[DFT (r2SCAN)] AuPdCa2 (Fm-3m, #225), -1% biaxial strain in the (110) plane: computed band gap Eg = 0.00 eV
[DFT (LDA)] HfSSe, two-dimensional crystal, two layers, turned 180°, Se over S: computed band gap Eg = 0.36 eV
[DFT (r2SCAN)] SnZnPt6Ba2 (C2/m, #12), Mössbauer signal from 119Sn nuclei: Sn isomer shift relative to CaSnO3 or SnO2 = 1.52 mm/s, tin quadrupole splitting Δ = 1.55 mm/s, Vzz(Sn) = -18.5 ×10²¹ V/m², electric field gradient asymmetry η at the tin nucleus = 0.28
[DFT (r2SCAN)] InCuLa2Se5 (Cmc2_1, #36): minimum copper–selenium bond distance d_min = 2.39 angstrom, minimum indium–selenium bond distance d_min = 2.69 angstrom, minimum lanthanum–selenium bond distance d_min = 3.00 angstrom
[r²SCAN+rVV10] non-crystalline silicon yttrium aluminum oxynitride (Y/(Si+Y+Al) = 0.27, Al/(Si+Y+Al) = 0.08, N/(N+O) = 0.2) (remark: a learned potential made the glass): harmonic lattice specific heat CV at 100 K = 0.216 J/(g K), harmonic lattice specific heat CV at 150 K = 0.341 J/(g K), harmonic lattice specific heat CV at 200 K = 0.444 J/(g K), harmonic lattice specific heat CV at 250 K = 0.529 J/(g K), harmonic lattice specific heat CV at 300 K = 0.599 J/(g K), harmonic lattice specific heat CV at 400 K = 0.701 J/(g K)
[hybrid DFT (HSE06)] Na3Sr(BO3)2 (P-3m1): computed energy gap for one spin direction = 4.76 eV
[DFT (r2SCAN)] NiAs-type CrTe (P63/mmc), (0001) surface, ending in half a plane of Te over Cr: workfunction = 4.89 eV
[DFT (r2SCAN)] La5Ag2Au (I4/mcm): Vzz(Ag) = 11.2 ×10²¹ V/m², electric field gradient asymmetry η at the silver nucleus = 0.58
[DFT (r2SCAN)] AlScF6 (R-3, #148): modulus of rigidity (G) = 38.8 GPa, modulus of elasticity = 72.3 GPa, Poisson ratio = -0.07, density = 2.96 g cm⁻³, bulk modulus B = 15.8 GPa, universal anisotropy index A^U = 3.4
[DFT-PBEsol] WCo4Pd4 (Cm): average distance from the Pd site to its 12 nearest neighbors = 2.651 angstrom
[DFT (r2SCAN)] SnZnTeO6 (P-31c, #163): electron effective mass in the ab plane = 0.24 m₀, electron m* (∥ c) = 0.23 m₀
[r²SCAN+rVV10] tetradymite (Bi2Te2S) (R-3m, #166): cell volume per atom = 31.8 Å³ per atom [observed: volume = 32.29 Å³/atom (diffraction)]
[DFT (r2SCAN)] MoMg3O6 (R-3, #148), (11-20) surface plane: surface energy γ = 1.04 J/m²
[DFT (r2SCAN)] Ti (P6_3/mmc, #194): modulus of rigidity (G) = 43.4 GPa, modulus of elasticity = 115 GPa, Poisson ratio = 0.32, density = 4.56 g cm⁻³, bulk modulus B = 108 GPa, universal anisotropy index A^U = 0.35 [observed: Ti (hcp, P63/mmc): Young's modulus = 120 GPa; Ti (α (hcp), P63/mmc): bulk modulus = 108.4 GPa (293 K); Ti (α hcp, P63/mmc): shear modulus = 43 GPa, Poisson's ratio = 0.32; Ti (α, hcp, P63/mmc): density = 4.51 g/cm³ (293 K)]
[DFT-PBEsol] YbPd2Pt (P4/mmm), +1.6% biaxial strain in the (001) plane, other dimensions held: electronic DOS in a window of about ±0.2 eV centered on the Fermi energy = 0.960 states/eV per atom, mean magnitude of the group velocity on the Fermi surface = 3.363 10⁵ m/s, E_strain = 7.569 meV atom⁻¹, average in-plane stress (tensile positive) = 4.686 GPa
[PET-MAD-S 1.6 (machine-learned potential)] LiPbSb (F-43m): formation energy from the elements = -0.22 eV atom⁻¹
[DFT (r2SCAN)] Tutton salt Tl2Mg(SeO4)2·6H2O: Vzz(Tl) = -3.93 ×10²¹ V/m², electric field gradient asymmetry η at the thallium nucleus = 0.77, Vzz(Mg) = -0.83 ×10²¹ V/m², electric field gradient asymmetry η at the magnesium nucleus = 0.49, magnitude of the Mg quadrupole coupling constant = 4.00 MHz, highest Mg NQR frequency = 1.15 MHz
[r²SCAN+rVV10] ThPb2O4 (I4/mmm, #139): density = 9.60 g cm⁻³, decomposition energy (negative if stable) = 34 meV atom⁻¹, cohesion energy = 5.93 eV atom⁻¹
[DFT (r2SCAN)] AlAg2NaF6 (R-3, #148): lowest zone-center optical phonon frequency (negative if imaginary) = -26.21 cm-1, average high-frequency dielectric constant = 2.460, directionally averaged long-wavelength refractive index = 1.568, optical anisotropy Δn (ne − no) = 0.001
[DFT (r2SCAN)] L12 Al3Ti, Pb_Al, 1 in 24: electronic DOS in a window of about ±0.4 eV centered on the Fermi energy = 0.542 states/eV per atom
[r²SCAN and r²SCAN+rVV10] Zr3HfS8 (R-3m, #166): electronic contribution to the dielectric constant = 7.64, ionic dielectric constant ε_ion = 21.4, index of refraction = 2.76, birefringence magnitude = 0.887, optical reflectivity at photon energies below Eg = 0.220, electronic polarizability αe = 46.0 Å³ per formula unit
[r²SCAN+rVV10] C28H34 (P-1, #2): distance to the convex hull = 93 meV atom⁻¹, cohesion energy = 4.85 eV atom⁻¹, density = 1.18 g cm⁻³
[r²SCAN with HSE06 band edges] zincblende AlAs, Al_As: N_unpaired (q = +2) = 0.00, N_unpaired (q = +1) = 1, N_unpaired (q = 0) = 0.00, N_unpaired (q = -1) = 1, N_unpaired (q = -2) = 0.00
[r²SCAN+rVV10] CuCl(110) deposited on CuGaS2(110): work of separation = 0.80 J/m², distance between the closest film and substrate atoms = 2.17 angstrom, interfacial dipole = -0.14 eV